According to r2SCAN+D3(BJ), W2SSe3 in Pmm2, No. 25 has a lattice constant a of 3.263 Å, a lattice constant b of 12.95 Å and a lattice constant c of 5.651 Å. At the r2SCAN+D3(BJ) level, lithium gallium selenide (LiGaSe2) in Ibam, No. 72 (remark: doubtful) shows a lattice constant a of 6.287 Å, a lattice constant b of 9.093 Å and a mean distance from the Li site to its 8 nearest neighbours of 2.886 Å. According to BLYP, cesium hexafluorohafnate (Cs2HfF6) in P-3m1, No. 164 has a lattice constant a of 6.592 Å and a lattice constant c of 5.277 Å. When it is measured, a = 6.39, c = 5 Å (diffraction). At the r2SCAN level, MgMo2O5 (magnesium molybdenum oxide) in Cmcm, No. 63 shows a lattice constant a of 4.000 Å, a lattice constant b of 9.288 Å and a lattice constant c of 10.04 Å. According to r2SCAN, Sr2Au4ZnAl3 intermetallic in C222, No. 21 has a lattice constant a of 6.436 Å, a lattice constant b of 6.463 Å and a lattice constant c of 10.24 Å. According to vdW-DF-cx, SmBiW2O9 (samarium bismuth tungsten oxide) in Pnma, No. 62 has a lattice constant a of 32.497 Å, a lattice constant b of 5.667 Å and a lattice constant c of 3.973 Å. Measurements on SmBiW2O9 (Pnma) find a = 32.38, b = 5.664, c = 3.996 Å (293 K, diffraction, on the paper's own axes). According to HSE06, barium metatantalate (BaTa2O6) in C2/m, No. 12 has a lattice constant a of 9.992 Å, a lattice constant b of 3.902 Å, a lattice constant c of 7.882 Å, a density of 6.991 g/cm³, a mean distance to the nearest neighbour of 1.964 Å and a β of the conventional cell of 113.0 °. In the lab, BaTa2O6 (hexagonal, P6/mmm) shows a density of 7.65 g/cm³ (experimental density). At the optB88-vdW level, Tl3TaS4 (thallium tantalum sulfide) in I-43m, No. 217 shows a lattice constant a of 7.734 Å. In the lab, Tl3TaS4 (I-43m) shows a = 7.67 Å (diffraction). At the r2SCAN level, Mg8Cu2AlZn intermetallic in P422, No. 89 shows a lattice constant a of 6.640 Å, a lattice constant c of 5.143 Å, a density of 3.031 g/cm³, a mean distance to the nearest neighbour of 2.701 Å, a shortest distance from Mg to its first shell of neighbours of 2.765 Å and a longest distance from Mg to its first shell of neighbours of 3.568 Å. At the r2SCAN level, Pd7Ag intermetallic in Fm-3m, No. 225 shows a lattice constant a of 7.859 Å, a density of 11.67 g/cm³ and a mean distance to the nearest neighbour of 2.779 Å. At the r2SCAN level, Al2Zr2TeSe in P4mm, No. 99 ((110) biaxial strain, ε = +2%) shows a lattice constant a of 4.538 Å, a lattice constant c of 6.483 Å, a density of 5.516 g/cm³, a mean distance to the nearest neighbour of 2.720 Å, a shortest distance from Se to its first shell of neighbours of 2.599 Å and a longest distance from Se to its first shell of neighbours of 3.289 Å. According to r2SCANh, selenium dioxide (SeO2) in P4_2/mbc, No. 135 has a lattice constant a of 8.431 Å and a lattice constant c of 5.066 Å. As measured, SeO2 (P42/mbc) has a = 8.37, c = 5.061 Å (C47 type). At the HSE06+D3 level, HfSnPtSe6 (hafnium tin platinum selenide) in R3, No. 146 (pressurized to 4 GPa) shows a lattice constant a of 6.352 Å, a lattice constant c of 17.24 Å, a density of 7.987 g/cm³, a mean distance to the nearest neighbour of 2.538 Å, a shortest distance from Pt to its first shell of neighbours of 2.504 Å and a longest distance from Pt to its first shell of neighbours of 2.507 Å. At the HSE06 level, Ba6SSe3Te2 in C2/m shows a lattice constant a of 20.76 Å, a lattice constant b of 4.754 Å, a lattice constant c of 9.543 Å, a density of 4.885 g/cm³, a mean distance to the nearest neighbour of 3.310 Å and a β of the conventional cell of 103.3 °. At the r2SCAN level, nickel tungstate (NiWO4) in P2/c, No. 13 ((010) biaxial strain, ε = -1%) shows a lattice constant a of 4.540 Å, a lattice constant b of 5.717 Å, a lattice constant c of 4.870 Å, a density of 8.053 g/cm³, a mean distance to the nearest neighbour of 1.876 Å and a shortest distance from O to its first shell of neighbours of 1.809 Å. Experiment gives NiWO4 (monoclinic wolframite, P2/c) a = 4.599, b = 5.664 Å (300 K, powder XRD, on the paper's own axes). At the BEEF-vdW level, perovskite gadolinium manganite shows a lattice constant a of 5.968 Å, a lattice constant b of 7.503 Å and a lattice constant c of 5.411 Å. As measured, it has a = 5.866, b = 7.431, c = 5.318 Å (diffraction, on the paper's own axes). At the PBE0 level, CaAl2Si2O7(OH)2·H2O in Cmcm shows a lattice constant a of 5.832 Å, a lattice constant b of 8.837 Å and a lattice constant c of 13.123 Å. In experiments on it, a = 5.85, b = 8.79, c = 13.122 Å (orthorhombic room-temperature phase (Cmcm), 300 K, X-ray diffraction, on the paper's own axes). At the r2SCAN level, MgPt3 intermetallic in Cmmm, No. 65 shows a lattice constant a of 5.618 Å, a lattice constant b of 7.618 Å and a lattice constant c of 2.851 Å. According to r2SCAN+D3(BJ), C4H5BrN2O in P-1 has a lattice constant a of 6.232 Å, a lattice constant b of 7.052 Å, a density of 2.078 g/cm³, a mean distance to the nearest neighbour of 1.227 Å, a shortest distance from H to its first shell of neighbours of 1.008 Å and a longest distance from H to its first shell of neighbours of 1.093 Å. According to r2SCAN+rVV10, In2ZrSe3 (indium zirconium selenide) in P2_1/m, No. 11 ((010) biaxial strain, ε = +2.4%) has a lattice constant a of 8.348 Å, a lattice constant b of 3.840 Å, a lattice constant c of 10.70 Å, a density of 5.454 g/cm³, a mean distance to the nearest neighbour of 2.774 Å and a shortest distance from In to its first shell of neighbours of 2.951 Å. At the PBEsol level, PdAuAgSn2 intermetallic in P3m1, No. 156 shows a lattice constant a of 4.515 Å, a lattice constant c of 5.693 Å, a density of 10.72 g/cm³ and a mean distance to the nearest neighbour of 2.732 Å. At the r2SCAN level, VNi5 intermetallic in P-62m, No. 189 shows a lattice constant a of 4.304 Å, a lattice constant c of 4.001 Å, a density of 8.909 g/cm³ and a mean distance to the nearest neighbour of 2.457 Å. At the r2SCAN level, Hf2ZrTiSi4 (hafnium zirconium titanium silicide) in Pm, No. 6 shows a lattice constant a of 5.200 Å, a lattice constant b of 3.742 Å, a lattice constant c of 6.822 Å, a density of 7.612 g/cm³, a mean distance to the nearest neighbour of 2.556 Å and a β of the conventional cell of 90.56 °. According to r2SCAN, ScNi2 in Fd-3m (at 2.5 GPa) has a lattice constant a of 6.819 Å, a density of 6.801 g/cm³, a mean distance to the nearest neighbour of 2.550 Å, a shortest distance from Ni to its first shell of neighbours of 2.411 Å, a longest distance from Ni to its first shell of neighbours of 2.411 Å and a change in volume of -1.562 %. Experimentally, ScNi2 (C15 Cu2Mg type, Fd-3m) at ambient pressure has a = 6.926 Å. At the r2SCAN level, W substituting for Mo in Mo2CrMn3 in R-3m (1 in 8) (remark: doubtful) shows a lattice constant a of 4.893 Å, a lattice constant c of 11.46 Å, a mean distance from the doped site to its 16 nearest neighbours of 2.855 Å and a change in volume per atom of 7.129 %. According to r2SCAN, Al6BP7 in R3m, No. 160 has a lattice constant a of 3.789 Å and a lattice constant c of 65.39 Å.